According to DFT (r2SCAN), orthorhombic LaCoSn3 in Cmmm has an electrons per atom (filled shells, Sn 5s) of 1.4, a band centre from the Fermi level (filled shells, Sn 5s) of -7.56 eV, an electrons per atom (filled shells, Sn 5p) of 2.7 and a band centre from the Fermi level (filled shells, Sn 5p) of -2.82 eV. At the DFT-LDA level, tetragonal W2CoPtNi2 in P4mm shows a bulk modulus of 295 GPa. At the DFT (r2SCAN) level, monoclinic CaNiSi in P21/c shows an interband ε2 (3 eV) of 9.1 and an interband ε2 (5 eV) of 5.9. According to hybrid DFT (HSE06), monoclinic Sr2Eu(BO3)2 in C2/m has a calculated band gap of 1.3 eV. At the vdW-DF3-opt2 level, 2H-MoTe2 in P63/mmc shows a mean electron effective mass of 0.50 m_e. At the rev-vdW-DF2 level, rhombohedral germanium phosphide in R-3m shows a volume of 22 Å³/atom. In experiments on GeP (C2/m), the volume is 20.75 Å³/atom (90 K, diffraction). At the hybrid DFT (HSE06) level, SrCd3O4 in P2/c shows a net magnetic moment of 0.0 μB/atom. According to DFT (r2SCAN), orthorhombic SrMgNi in Immm has an interband ε2 (3 eV) of 6.6 and an interband ε2 (5 eV) of 2.1. According to a hybrid's calculation of manganese's light (HSE06 ΔSCF on r2SCAN+U's structure, scaled to measurement), orthorhombic LiZnScO3 in Pnma has an energy of Mn²⁺'s emission of 1.56 eV. According to DFT (r2SCAN), monoclinic BaSr2BiO6 in P21/c has a nearest neighbours (Bi–O) of 2.08 Å, a nearest neighbours (Sr–O) of 2.50 Å and a nearest neighbours (Ba–O) of 2.54 Å. According to r2SCAN+U, Ba2CrTaO6 in P63/mmc has a mean on site force constant (Ba) of 114 N/m, a mean on site force constant (Cr) of 350 N/m, a mean on site force constant (Ta) of 485 N/m and a mean on site force constant (O) of 192 N/m. According to DFT (r2SCAN), hexagonal Hf6NiAl2 in P-62m has a volume of 19 Å³/atom. At the DFT (r2SCAN) level, monoclinic Ba4Ga2Al3 in C2/m shows a shear modulus of 16.6 GPa, a Young's modulus of 40.2 GPa, a Poisson ratio of 0.21, a density of 4.36 g/cm³, a hydrostatic bulk modulus of 22.6 GPa and a universal anisotropy index of 0.49. At the DFT (r2SCAN) level, full-Heusler LiPd2Ge shows a volume of 14 Å³/atom. At the DFT (r2SCAN) level, tetragonal ThRh2Ge2 in I4/mmm shows an elastic constant (C11) of 236 GPa, an elastic constant (C12) of 109 GPa, an elastic constant (C13) of 129 GPa, an elastic constant (C33) of 230 GPa, an elastic constant (C44) of 88.7 GPa and an elastic constant (C66) of 96.7 GPa. At the DFT (r2SCAN) level, monoclinic ScZr4Ti in C2/c shows a quadrupole coupling size (Ti) of 26.2 MHz and a highest NQR line (Ti) of 5.58 MHz. According to r2SCAN+rVV10, C15H24Cl2FeN24O8 in R3 has an elastic constant (C15) of -0.6 GPa. According to DFT (r2SCAN), tetragonal CaLa2Rh4Ga3 in P-4m2 has a resistivity times mean free path along worst axis of 24.4 ×10⁻¹⁶ Ω m². At the DFT (r2SCAN) level, trigonal Y3As2Bi in P-3m1 (P3m1 order with 33% unlike pairs) shows a density of 6.463 g/cm³, a mean distance to the nearest neighbour of 2.955 Å, a lattice constant a of 4.207 Å and a lattice constant c of 20.97 Å. At the r2SCAN with HSE06 band edges level, interstitial H in CaInF5 in C2/c (in the growth that favours it most) shows a formation energy with Fermi level in mid gap of 0.03 eV. At the DFT (r2SCAN) level, La5Ga2Te in I4/mcm shows a volume of 31 Å³/atom. According to DFT (r2SCAN), orthorhombic disilver trioxide in Fdd2 (+3% uniaxial strain along [001]) has a lowest optical phonon at the zone centre (negative if imaginary) of 108.5 cm⁻¹. At the r2SCAN with HSE06's shift level, a-Te56Ge26Se18 (remark: a learned potential made the glass) shows a refractive index at 1550 nm of 3.913. According to DFT (PBEsol), N incorporated on the O sublattice (NO) (site 6 of 8) in monoclinic Hf2WTiO8 in Pm (1 in 16) has a substitution energy of 2.3 eV. According to DFT (r2SCAN), CaLaAgS3 in Cmcm has an energy above hull of 113 meV/atom, a cohesive energy of 4.76 eV/atom and a density of 4.43 g/cm³. At the r2SCAN+rVV10 level, rhombohedral CsLiTl2Br8 in R32 shows a nearest neighbours (Tl–Br) of 2.60 Å, a nearest neighbours (Li–Br) of 2.84 Å and a nearest neighbours (Cs–Br) of 3.90 Å. At the r2SCAN+U level, monoclinic TiVO4 in P21/c shows a formation energy of -2.8 eV/atom. At the DFT (r2SCAN) level, Sc4P3Te in P63/mmc shows a nearest neighbours (Sc–P) of 2.59 Å and a nearest neighbours (Sc–Te) of 2.97 Å. At the hybrid DFT (HSE06) level, rhombohedral GeAs2Se4(10-14) surface in R-3m (a half layer of Ge termination above Se, from the bulk band edges) shows a surface ionization energy of 5.1 eV. According to r2SCAN+U, tetragonal Sr2MnNbO6 in I4/m has an elastic constant (C11) of 293 GPa, an elastic constant (C12) of 94.5 GPa, an elastic constant (C13) of 105 GPa, an elastic constant (C33) of 224 GPa, an elastic constant (C44) of 69.7 GPa and an elastic constant (C66) of 97.9 GPa. According to r2SCAN+rVV10, monoclinic PtTe5 in C2/m (remark: elastically unstable) has an elastic constant (C46) of 24.4 GPa. According to DFT (r2SCAN), TiNbN2 in P4/mmm has a shear modulus of 173 GPa, a Young's modulus of 437 GPa, a Poisson ratio of 0.27, a density of 6.90 g/cm³, a hydrostatic bulk modulus of 312 GPa and a universal anisotropy index of 0.59.